Within G₀W₀@r2SCAN, Ba2 Mg1 Na6 (No. 12) is found to have an inelastic lifetime τ of 2 eV electrons in the G0W0 approximation of 2.6 fs, an inelastic mean free path of electrons at 2 eV from one-shot GW of 0.9 nm, an inelastic mean free path of electrons at 5 eV from one-shot GW of 0.3 nm, an inelastic lifetime τ of 2 eV holes in the G0W0 approximation of 1.7 fs and a hole λ_inel (2 eV, G₀W₀) of 0.6 nm. alpha-CuGaO₂ was studied in DFT (LDA), where its calculated minimum direct band gap equals 1.91 eV. Measurements on CuGaO2 (Pna21) find a band gap of 1.47 eV (powder, diffuse reflectance absorption edge). Ga1 Mg1 Tm1 (No. 189) was studied in r2SCAN + SOC (remark: The undoped crystal's own electrons and holes change the coefficient by 10 μV/K or more up to 10²⁰ per cm³ at 300 K, up to 10²¹ at 600 K and up to 10²¹ at 900 K, and the second set's often at heavier doping and lower temperature too. Those values, of which some even have their sign reversed, hang on the overlap, and on giving electrons and holes the same relaxation time. r2SCAN can close a real gap. In the DFT code and without spin-orbit coupling, HSE06 gives these bands no gap), where its a-axis electrical conductivity per relaxation time σ/τ of the undoped material at 300 K equals 46 ×10¹⁸ per Ω m s, its a-axis electrical conductivity per relaxation time σ/τ of the undoped material at 600 K equals 48 ×10¹⁸ per Ω m s, its a-axis electrical conductivity per relaxation time σ/τ of the undoped material at 900 K equals 51 ×10¹⁸ per Ω m s, its undoped electrical conductivity over relaxation time along the c axis at 300 K equals 110 ×10¹⁸ per Ω m s, its undoped electrical conductivity over relaxation time along the c axis at 600 K equals 100 ×10¹⁸ per Ω m s and its undoped electrical conductivity over relaxation time along the c axis at 900 K equals 110 ×10¹⁸ per Ω m s. Bi on Al's site in rhombohedral BiAlO3 (R3c) was studied in r2SCAN with HSE06 band edges (remark: further charges may be stable), where its transition level (2+/0) above E_v equals 2.36 eV and its transition level (2+/0) below E_c equals 1.78 eV. a film of CuGaS₂(110) (I4̄2d) on ScTaO₄(110) (P2/c) was studied in r2SCAN+rVV10 with HSE06 band edges, where its VBO (CuGaS₂ relative to ScTaO₄) equals 3.02 eV and its CBO (CuGaS₂ relative to ScTaO₄) equals -0.59 eV. Ba5In4Te4S7 (Imm2) (on the r2SCAN+rVV10 structure) was studied in G₀W₀@r2SCAN, where its calculated band gap E_g equals 2.6 eV. Experiment gives it a band gap of 2.13 eV (optical absorption edge). B4 Hf2 N1 Ti1 (No. 166) was studied in DFT (r2SCAN), where its rigidity modulus equals 231 GPa and its E equals 535 GPa. NdTe(100) (Fm3̄m) covered by TaAs(001) (I4₁md) was studied in r2SCAN+rVV10, where its minimum interfacial distance equals 2.80 angstrom. Se2 Si1 (No. 21) was studied in HSE06+D3(BJ), where its calculated band gap E_g equals 1.7 eV. In the lab, Se2 Si1 (phase not stated) shows a band gap of 2.4 eV. As2 Sn1 Zn1 (No. 40) was studied in DFT (r2SCAN), where its formation energy equals -0.2 eV atom⁻¹. As measured, As2 Sn1 Zn1 (I-42d) has a formation enthalpy of -58.6 kJ/mol, or -0.152 eV/atom. Within DFT (r2SCAN), Cd5 Fe6 O14 (No. 36) is found to have a bulk modulus B of 84 GPa. O2 Rb2 Zn1 (No. 14) was studied in DFT (r2SCAN), where its bulk-to-shear modulus ratio equals 2.63, its longitudinal acoustic velocity equals 3.35 km s⁻¹, its transverse speed of sound equals 1.68 km s⁻¹, its average sound velocity equals 1.89 km s⁻¹, its Θ_D equals 204 K and its κ_L,min equals 0.49 W/m·K. Within hybrid DFT (HSE06), a Ge atom occupying a Sb lattice site (Ge_Sb) (site 2 of 4) in Al2 Ga5 P3 Sb4 (No. 8) (site fraction 1/12) is found to have a calculated highest occupied to lowest unoccupied eigenvalue gap of 0.000 eV. Within DFT (r2SCAN), F on O's site next to a vacancy of O in Si2N2O (Cmc21) is found to have a metastable triple donor level (3+/2+) above E_v of 0.44 eV, a metastable double donor level (2+/1+) above E_v of -0.06 eV, a metastable donor level (1+/0) above E_v of 4.03 eV and a metastable acceptor level (0/1-) above E_v of 2.23 eV. Cs6H2ClF3 (C2/m) was studied in r2SCAN+rVV10, where its energy separation between the two highest valence bands equals 0.00 eV. Cr1 Ge24 Ta11 (No. 21) was studied in DFT (r2SCAN), where its net magnetization equals 0.1 Bohr magnetons per atom.